* Ti2SiO in R3m: N12 formation energy from the elements -1.52 eV/atom
* Ag2CdSiSe3S in Cm, #8: r²SCAN+rVV10 formation energy from the elements -0.44 eV/atom
* TiRuAu2 in P4/mmm: DFT-HSE06 formation energy from the elements -0.27 eV/atom
* Sr5Si2P6 in Pbam: r²SCAN+rVV10 formation energy from the elements -1.07 eV/atom
* NbCo in R-3m: DFT-r2SCAN formation energy from the elements -0.07 eV/atom
* KHCl2 in R-3m: RPA@r²SCAN formation energy from the elements -1.35 eV/atom
* YMg2 in Pnma, #62: DFT-r2SCAN formation energy from the elements -0.08 eV/atom [measured: YMg2 (P63/mmc): formation enthalpy -42.61 kJ/mol (calorimetry)]
* ordered Mg0.25Cd1.75C in P-43m, #215: DFT-PBEsol formation energy from the elements 0.99 eV/atom
* La3Rh7Sb4 in C2/m: DFT-r2SCAN formation energy from the elements -0.82 eV/atom
* Mn2FeNbO6 in R3, #146: r²SCAN+U formation energy from the elements -2.30 eV/atom
* K3HCl2 in P-3m1: PET-MAD-S 1.6+D3(BJ) (machine-learned potential) formation energy from the elements -1.65 eV/atom
* CaNi2GeP in I4mm, #107: DFT-r2SCAN formation energy from the elements -0.75 eV/atom
* Ba2PtGa in R3m, #160: rev-vdW-DF2 formation energy from the elements -0.65 eV/atom
* Cs4MoF7 in C2/m, #12: r²SCAN+U formation energy from the elements -2.91 eV/atom
* Ta3W2Mo3 in Pmmm, #47: DFT-r2SCAN formation energy from the elements -0.14 eV/atom
* Pb2ZnTcO6 in I4/m: DFT-PBEsol (remark: doubtful: a missing or small moment may come from starting with too little spin, or none) formation energy from the elements -1.33 eV/atom